Simulation summary

Experiment gives MgMoO4 (C2/m) a volume of 13.23 Å³/atom (293 K, diffraction). At the DFT (r2SCAN) level, MgMoO4 (P-1) (no spin) shows a volume of 10.9 Å³/atom.
At the DFT-PBEsol level, Al3As6Ga4N (R3m) shows a volume of 21.2 Å³/atom.
At the hybrid DFT (HSE06) level, AsAuCu2Se4 (I-42m) shows a volume of 22.8 Å³/atom.
According to DFT (r2SCAN), TaMoSi (tantalum molybdenum silicide) (Cmcm) has a volume of 15.6 Å³/atom.
When Rb2S (Fm-3m) is measured, the volume is 37.31 Å³/atom (diffraction). At the rVV10 level, antifluorite Rb2S (Fm-3m) shows a volume of 38.7 Å³/atom.
In the lab, Li6CoCl8 (Fm-3m) shows a volume of 17.99 Å³/atom (diffraction). According to r2SCAN+U, Li6CoCl8 (lithium cobalt chloride) (Fm-3m) has a volume of 17.9 Å³/atom.
Experiment gives unstrained GaSe (P63/mmc) a volume of 24.13 Å³/atom (diffraction). At the HSE06+D3 level, γ′-GaSe (R-3m) (-1.5% biaxial strain in the (0001) plane) shows a volume of 24.6 Å³/atom.
At the DFT (r2SCAN) level, Cu2SnS4 (R-3m) shows a volume of 19.3 Å³/atom.
At the DFT (r2SCAN) level, HgAl2O4 (mercury aluminum oxide) (Fd-3m) shows a volume of 10.8 Å³/atom.
At the DFT-PBEsol level, ordered In2.5Ga0.5Te4 (I-4) shows a volume of 31.8 Å³/atom.
At the MACE-MPA-0 (machine-learned potential) level, Zr2Al (I4/mcm) shows a volume of 20.9 Å³/atom.
At the DFT (r2SCAN) level, In4WO5 (indium tungsten oxide) (P2_1) shows a volume of 16.8 Å³/atom.
According to DFT (r2SCAN), Fe3NiGe6 (iron nickel germanide) (P-4c2) has a volume of 14.1 Å³/atom.
At the MACE-MPA-0 (a learned potential that was trained on PBE), at its own relaxed structure and not DFT's level, hexagonal Pd2Ge (P-62m) shows a volume of 15.5 Å³/atom.
At the B3LYP level, CuAu-I ordered In0.5Ga0.5As shows a volume of 26.8 Å³/atom.
At the DFT (r2SCAN) level, BaAgBiS3 (barium silver bismuth sulfide) (P2_1/m) shows a volume of 26.4 Å³/atom.
According to r2SCAN+rVV10, NaLiOsBr6 (sodium lithium osmium bromide) (P-31c) has a volume of 26.5 Å³/atom.
According to MACE-MPA-0 (machine-learned potential), ordered Cd0.8Hg0.2Te (I-4m2) has a volume of 36.9 Å³/atom.
According to DFT (r2SCAN), ordered FeGa0.5Al0.5 (Pmmm) has a volume of 13.0 Å³/atom.
According to DFT-PBEsol, MgCoC (magnesium cobalt carbide) (P4/nmm) has a volume of 12.1 Å³/atom.
At the hybrid DFT (HSE06) level, SrYScTe4 (strontium yttrium scandium telluride) (P2/m) shows a volume of 34.7 Å³/atom.
According to OFR2, CGe (R-3m) (biaxial ε_∥ = +1.5%, (10-10) plane) has a volume of 12.7 Å³/atom.
At the DFT (r2SCAN) level, CCo2SiY (Cmcm) shows a volume of 12.9 Å³/atom.
According to DFT (r2SCAN), intermetallic ZrTiCu (P4/nmm) has a volume of 17.1 Å³/atom.
At the DFT (LDA) level, ordered PbS0.8Se0.2 (C2/m) shows a volume of 25.0 Å³/atom.
Experiment gives AgAlS2 (P3m1) a volume of 18.14 Å³/atom (diffraction). According to r2SCAN+rVV10, AgAlS2 (P-4m2) has a volume of 20.9 Å³/atom.
According to SevenNet-0 (machine-learned potential), La4SbSe2Si (Imma) has a volume of 30.6 Å³/atom.
At the r2SCAN+U level, NaNpSnBr6 (sodium neptunium tin bromide) (P-31c) shows a volume of 34.2 Å³/atom.
At the DFT-PBEsol level, ordered Mg0.4Zn0.6S (R3m) shows a volume of 20.5 Å³/atom.
At the DFT (r2SCAN) level, CdPdF4 (cadmium palladium fluoride) (I4/mcm) shows a volume of 13.1 Å³/atom.
At the DFT (r2SCAN) level, AsLa4SnTe2 (P2/m) shows a volume of 33.8 Å³/atom.
According to DFT (r2SCAN), Ba2InUS6 (barium indium uranium sulfide) (P2_1/c) has a volume of 26.1 Å³/atom.